Computed values

PbGe3Si14C2 (Pm)
functional: r2SCAN meta-GGA
volume: 19.4 Å³/atom

CrS2 (Pa-3)
functional: r2SCAN meta-GGA
volume: 16.0 Å³/atom

CsPu2Cl6 (C2/m)
functional: r2SCAN+rVV10
volume: 36.7 Å³/atom

Ca2ZnAl3 (Cm)
functional: r2SCAN meta-GGA
volume: 22.0 Å³/atom

Xe (P63/mmc), at a pressure of 4.5 GPa
functional: DFT-LDA
volume: 37.7 Å³/atom

CaZr2Ag2 (I4/mmm)
functional: DFT-LDA
volume: 22.3 Å³/atom

NaMgAlH6 (P42nm)
functional: r2SCAN meta-GGA
volume: 10.1 Å³/atom

Co2NiAl (Fm-3m), +1.6% axial strain in the [111] direction
functional: SCAN
volume: 11.0 Å³/atom

CoGaAl2 (Cmcm)
functional: SevenNet-l3i5 (machine-learned potential)
volume: 14.4 Å³/atom

Cu2HgSnSe2S2 (Fmm2), +1.6% biaxial strain in the (001) plane
functional: GGA-PBEsol
volume: 22.8 Å³/atom

Co3Ni (P-6m2), at a pressure of 4 GPa
functional: GGA-PBEsol
volume: 10.2 Å³/atom

monoclinic CuO
functional: GGA-PBE
volume: 11.2 Å³/atom
experimental value: volume 10.13 Å³/atom (diffraction)

Sr2SnC3 (Pmmm)
functional: r2SCAN+rVV10
volume: 20.6 Å³/atom

KTl2UCl8 (P2/m)
functional: r2SCAN+rVV10
volume: 32.7 Å³/atom

HoCuSb2 (P4/nmm)
functional: r2SCAN meta-GGA
volume: 22.5 Å³/atom

BGe2P (I-42d)
functional: HSE06 hybrid DFT
volume: 16.7 Å³/atom